{"compound": "ScTeSe2", "space_group": "Cmcm, #63", "method": "r2SCAN+D4", "interlayer sliding barrier [meV/Å²]": 2.70, "sliding energy barrier (higher value if there are two interlayer gaps) [meV/Å²]": 2.70}
{"compound": "Rh5VTi2", "space_group": "Pbam, #55", "method": "r²SCAN", "shear modulus G [GPa]": 78.1, "Young's modulus E [GPa]": 211, "Poisson's ratio ν": 0.35, "density [g cm⁻³]": 9.75, "bulk modulus (K) [GPa]": 236, "universal anisotropy factor A_U": 0.55}
{"compound": "Al3Ru2", "space_group": "I4/mmm, #139", "system": "Pd on the Ru site, site fraction 1/18", "method": "HSE", "remark": "doubtful: it includes the strain energy of another functional's geometry", "ΔE_sub [eV]": -0.40}
{"compound": "Ag2BaSiSe4", "space_group": "I222, #23", "method": "r2SCAN+rVV10", "average Bader volume of Ag [Å3]": 22.1, "average Bader volume of Ba [Å3]": 27.0, "average Bader volume of Si [Å3]": 8.2, "average Bader volume of Se [Å3]": 31.7}
{"compound": "Al3LiP2S2", "space_group": "P-4m2, #115", "system": "(001) slab", "method": "r²SCAN", "surface energy [J m-2]": 0.54}
{"compound": "AlAgBa", "space_group": "C2/m, #12", "method": "r²SCAN", "absorption cross section per particle volume (C_abs/V) for a small sphere immersed in water, 400 to 700 nm [μm²/μm³]": 19, "absorption cross section per particle volume (C_abs/V) for a small sphere immersed in water, 700 to 1350 nm [μm²/μm³]": 6.5}
{"compound": "cubic SrTiO3", "space_group": "Pm-3m", "method": "LDA", "rigidity modulus μ of the isotropic aggregate [GPa]": 126, "isotropic Young's modulus [GPa]": 312, "Poisson's ratio of a randomly oriented polycrystal": 0.242, "elastic constant C11 [GPa]": 384, "elastic constant C12 [GPa]": 111, "elastic constant C13 [GPa]": 111, "lab value": "shear modulus 116.8 GPa, Young's modulus 285 GPa, Poisson's ratio 0.23, C11 315.6 GPa (single crystal, 300 K), C12 103 GPa (cubic perovskite)"}
{"compound": "PuSc2TlO8", "space_group": "Cmmm, #65", "method": "HSE", "calculated energy band gap [eV]": 2.52}